Experimentally, AlSb (F-43m) has a smallest direct gap of 2.22 eV (single crystal, 300 K, p-type, electroreflectance).
Q: What does GW (G0W0@LDA) give for AlSb in F-43m (+3% biaxial strain in the (001) plane, other dimensions held)?
A: The computed smallest direct gap is 1.571 eV.

Q: What does HSE06@PBE give for ordered Hf₀.₅Zr₀.₅O₂ in P2₁ (+2.4% (001) biaxial strain)?
A: The computed smallest direct gap is 6.055 eV.

In the lab, GaAl2N3 (alloy, P63mc) shows a band gap of 4.87 eV (film, optical transmittance and reflectance).
Q: What does GW (G0W0@PBE) give for GaAl2N3 in I4/mmm (-2.25% biaxial strain in the (100) plane)?
A: The computed smallest direct gap is 4.896 eV.

In the lab, unstrained SiC (3C, F-43m) shows a smallest direct gap of 5.8 eV (X5v-X1c critical point transition, assigned with band calculation, reflectivity).
Task: estimate the HSE06 result for beta-SiC (+2% axial strain in the [110] direction).
Answer: computed smallest direct gap 5.566 eV

Task: estimate the GW (G0W0@PBEsol) result for Al3InP4 in P-43m (+1% biaxial strain in the (001) plane, other dimensions held).
Answer: computed smallest direct gap 2.218 eV

Experiment gives NaI (Fm-3m) at ambient pressure an optical gap of 5.6 eV (lowest absorption peak).
Task: estimate the HSE06@PBE result for rock salt NaI (1 GPa).
Answer: computed smallest direct gap 4.822 eV

Task: estimate the PBEsol result for GaBP2 in P-4m2 (at 3 GPa).
Answer: computed smallest direct gap 0.570 eV

Q: What does LDA (VWN) give for a two-dimensional crystal of WSSe?
A: The computed smallest direct gap is 1.806 eV.

Task: estimate the LDA result for AlSiGeTaO8 in I-4m2.
Answer: computed smallest direct gap 4.127 eV

Q: What does GW (G0W0@PBEsol) give for cubic RbCdF₃ in Pm3̄m?
A: The computed smallest direct gap is 7.819 eV.

When SiO2 (P42/mnm) is measured, the optical gap is 8.75 eV (single crystal, 290 K, optical absorption threshold).
Q: What does PBEsol give for high quartz (SiO₂)?
A: The computed smallest direct gap is 5.733 eV.

Task: estimate the HSE06@PBE result for rorisite (CaFCl) in P4/nmm (+3% biaxial strain in the (001) plane, other dimensions held).
Answer: computed smallest direct gap 7.417 eV